First-principles data

Ga2InZr (No. 119) was studied in MACE-MPA-0 (machine-learned potential), where its volume equals 19.2 Å³ per atom.
Within DFT (r2SCAN), Hf2Sn (I4/mmm) (-1.5% biaxial strain in the (001) plane) is found to have a strain normal to the (001) plane of 1.316 %.
Within r²SCAN + SOC, electrons in ZnSiAsP (I212121) is found to have a highest power factor over relaxation time (300 K) of 7.2 ×10¹⁰ W/(m K² s), a highest power factor over relaxation time (600 K) of 22 ×10¹⁰ W/(m K² s) and a highest power factor over relaxation time (900 K) of 48 ×10¹⁰ W/(m K² s).
BiCuO2 (No. 194) was studied in N12-SX, where its calculated band gap equals 1.72 eV.
Within r²SCAN+D4, AsTeZr (No. 129) is found to have a formation energy of -0.99 eV per atom.
B15Bi2K7O30Sr (No. 155) was studied in DFT (r2SCAN), where its field gradient Vzz (Sr) equals -12.9 ×10²¹ V/m², its field gradient's asymmetry (Sr) equals 0.00, its quadrupole coupling size (Sr) equals 95.5 MHz, its highest NQR line (Sr) equals 15.9 MHz, its field gradient Vzz (Bi) equals -2.88 ×10²¹ V/m² and its field gradient's asymmetry (Bi) equals 0.00.
Within r²SCAN with HSE06 band edges, a vacant Ag site (Va_Ag) in stephanite (Ag5S4Sb) (8b site (0.19, 0.06, 0.35), under growth conditions most favorable to the defect) is found to have a formation energy with Fermi level in mid gap of 0.03 eV.
Within DFT (r2SCAN), Np2O9Rb3Sr (No. 164) is found to have a sizes of spin moments (with spin-orbit coupling, Np) of 0.47 μB.
marcasite-type cobalt diantimonide was studied in DFT (r2SCAN), where its elastic constant (C44) equals 52.4 GPa, its elastic constant (C55) equals 91.6 GPa and its elastic constant (C66) equals 110 GPa.
C4H16B2N2 (P-1) was studied in r²SCAN+rVV10, where its electron effective mass equals 1.50 electron masses.
MnRh4 (I4/m) was studied in DFT (r2SCAN), where its nearest neighbours (Mn–Rh) equals 2.67 Å.
Within HSE12s, Al2BaCu (No. 166) is found to have a calculated band gap of 0.00 eV.
InIrMgTi (No. 99) was studied in DFT (r2SCAN) (remark: metallic, and in good metals electrons carry most of the heat), where its bulk over shear modulus equals 1.63, its longitudinal sound speed equals 4.46 km/s, its transverse sound speed equals 2.59 km/s, its mean sound speed equals 2.87 km/s, its Debye temperature equals 328 K and its minimum lattice thermal conductivity equals 0.79 W/(m K).
Al3Ta2Zn3 (No. 47) was studied in DFT (r2SCAN), where its plasma frequency equals 5.28 eV, its rms Fermi velocity equals 7.38 ×10⁵ m/s, its resistivity times mean free path equals 14.5 ×10⁻¹⁶ Ω m², its lowest plasma frequency equals 5.17 eV, its highest plasma frequency equals 5.34 eV and its resistivity times mean free path along best axis equals 13.0 ×10⁻¹⁶ Ω m².
Ag3MgZn2 (No. 123) was studied in DFT (r2SCAN), where its wavelength (dip in reflectance) equals 540 nm and its reflectance (dip in reflectance) equals 55 %.
Mg on Y's site in BaY2Te4 (Pnma) (site 4c at 0.06 0.25 0.39, in the growth that favours it most) was studied in r²SCAN+rVV10 with HSE06 band edges, where its formation energy with Fermi level in mid gap equals 0.18 eV.
In experiments on unstrained Mn3Sn2 (Pnma), the ordered moment is 2.3 μB (powder, for Mn, neutron diffraction at low temperature). Mn3Sn2 (No. 62) (biaxial ε_∥ = -1.5%, (001) plane) was studied in hybrid DFT (HSE06), where its density of states within about 0.4 eV of the Fermi level equals 0.362 states/eV per atom, its spin polarisation near the Fermi level equals -12.21 % and its largest spin moment on one atom equals 4.326 μB.
Al3MnY2 (No. 194) was studied in DFT (r2SCAN), where its mean Bader charge (Y) equals 1.41 e, its mean Bader charge (Mn) equals -0.69 e and its mean Bader charge (Al) equals -0.71 e.
Within r²SCAN+U, NaFe(SO4)F·2H2O (P21/m) is found to have a bulk modulus of 45 GPa.
Fe2MnSi3 (No. 65) (at the lattice parameters of MnFe2Ge3) was studied in DFT (r2SCAN), where its magnetic moment equals 1.02 μB per atom.
B4Ga3N4P3 (No. 160) was studied in r²SCAN+rVV10, where its volume equals 11.3 Å³ per atom.
Within DFT (r2SCAN), Ag2AuSc (No. 59) is found to have an interband ε2 (3 eV) of 9.3 and an interband ε2 (5 eV) of 6.5.
Within DFT (r2SCAN), MgTi2Zr (No. 99) is found to have an absorption of a small sphere in water (400 to 700 nm) of 14 μm²/μm³ and an absorption of a small sphere in water (700 to 1350 nm) of 3.3 μm²/μm³.
CrNiPtV (No. 47) was studied in DFT (r2SCAN), where its absorption of a small sphere in water (400 to 700 nm) equals 8.5 μm²/μm³ and its absorption of a small sphere in water (700 to 1350 nm) equals 3.8 μm²/μm³.